BaMgBiF (space group P4/nmm) was studied in PBEsol+D3 (remark: doubtful: it includes the strain energy of another functional's geometry), where its formation energy equals -2.02 eV/atom.

LiCu2Sn (space group P63/mmc) was studied in DFT (r2SCAN), where its formation energy equals -0.19 eV/atom.

Within DFT (PBEsol), Nb5Ga3 (space group I4/mcm) is found to have a formation energy of -0.37 eV/atom. As measured, Nb5Ga3 (I4/mcm) has a formation enthalpy of -212 kJ/mol, or -0.2747 eV/atom (powder, high-temperature direct synthesis calorimetry).

TaO(PO4) (space group Pnma) was studied in DFT (r2SCAN), where its formation energy equals -2.81 eV/atom.

Within DFT (PBEsol), MgNiO2 (space group Pmmm) is found to have a formation energy of -1.74 eV/atom.

RhSnTe4 (space group C2/m) was studied in r2SCAN+rVV10, where its formation energy equals -0.30 eV/atom.

strontium calcium orthosilicate (space group Pnma) was studied in DFT (r2SCAN), where its formation energy equals -3.31 eV/atom.

V3ZnN2 (space group P63/mmc) was studied in PET-MAD-S 1.6 (machine-learned potential), where its formation energy equals -0.89 eV/atom.